DFT results

trigonal SrPdTeO6(11-22) surface in P312, O-terminated, with 2 O beneath, from the bulk band edges by HSE06 hybrid DFT -> surface ionization potential 7.79 eV
orthorhombic Sc2PtSi2 in Immm by r2SCAN meta-GGA -> hyperbolic window width 0.00 eV, average interband contribution to Im(ε) in the 800–2500 nm range 25
rhombohedral Ba2NdSbO6 in R-3, F-for-O substitution (FO) by HSE06 hybrid DFT (remark: 4f levels left out) -> (-/+) transition level above the valence band 4.10 eV, (-/+) transition level below the conduction band 1.62 eV
olivine-type NaGdGeO4 by r2SCAN meta-GGA -> u_rms(Ge) along a at 298 K 0.070 Å, root mean square displacement (RMSD) of Ge along the crystallographic b axis at 298 K 0.077 Å, u_rms,∥c(Ge, 298 K) 0.070 Å, u_rms(O) along a at 298 K 0.092 Å, root mean square displacement (RMSD) of O along the crystallographic b axis at 298 K 0.096 Å, u_rms,∥c(O, 298 K) 0.089 Å
orthorhombic YHfAg6 in Pmm2 by r2SCAN meta-GGA -> V_zz at the Y nucleus 2.27 ×10²¹ V/m², η_Q(Y) 0.46, V_zz at the Hf nucleus 6.92 ×10²¹ V/m², η_Q(Hf) 0.54, abs(C_Q) for Hf 564 MHz, maximum hafnium nuclear quadrupole resonance (NQR) frequency 117 MHz
triclinic Au4B4TeSSe6 in P1 by HSEsol -> calculated minimum direct band gap 1.712 eV
orthorhombic Ni2MnGe in Cmcm by r2SCAN meta-GGA -> mean atoms-in-molecules (AIM) basin volume for Ni 12.7 Å3, mean atoms-in-molecules (AIM) basin volume for Mn 11.2 Å3, mean atoms-in-molecules (AIM) basin volume for Ge 14.0 Å3
orthorhombic BaAg2SiO4 in I222 by r2SCAN meta-GGA -> average volume per atom 14.7 Å3/atom
rhombohedral Ba3CoScO6 in R-3c by r2SCAN+U -> formation energy relative to the convex hull 0.0 meV per atom, crystallographic density D_x 6.21 g cm⁻³
rhombohedral CsInS2 in R-3m by DFT (PBEsol) -> calculated minimum direct band gap 1.957 eV
orthorhombic BaVSe2S in Amm2, Ba 3d, reference: barium, in space group 229 by r2SCAN meta-GGA -> E_B referred to the Fermi level 780.20 eV, core-level shift (CLS) -0.30 eV, initial-state shift -1.37 eV, screening correction to the initial-state core-level shift 1.08 eV
orthorhombic Mg2PN3 in Cmc2_1, +0.5% strain applied along the [001] axis by DFT (PBEsol) -> calculated VBM–CBM gap 3.59 eV [observed: unstrained Mg2PN3 (Cmc21): band gap 5.3 eV (powder, N K-edge X-ray emission and absorption spectroscopy)]
triclinic C11H20PPd in P-1 by HSE06 hybrid DFT -> calculated smallest direct gap 3.34 eV, calculated band gap including spin-orbit coupling 3.25 eV
tetragonal BaMn2Si2 in I4/mmm by HSE06 hybrid DFT (remark: doubtful: it relaxed to a cell whose proportions differ from the given one's by over 8%) -> net magnetic moment μ 0.00 μB per atom
tetragonal Ba2Pt4CuGa3 in P-4m2 by r2SCAN meta-GGA -> number of electrons in occupied 4s states per Ga atom 1.4, occupied Ga 4s band center relative to the Fermi level -6.58 eV, number of electrons in occupied 4p states per Ga atom 2.3, occupied Ga 4p band center relative to the Fermi level -3.35 eV
rhombohedral BaZrO3 in R-3c by r2SCAN meta-GGA -> K/μ 1.65, compressional wave velocity 6.74 km s⁻¹, v_t 3.91 km s⁻¹, average acoustic velocity 4.33 km s⁻¹, Debye temp. 525 K, glass limit of κ_lat 1.3 W/mK [observed: BaZrO3 (Pm-3m): Debye temperature 544 K (from elastic constants, ultrasonic pulse echo)]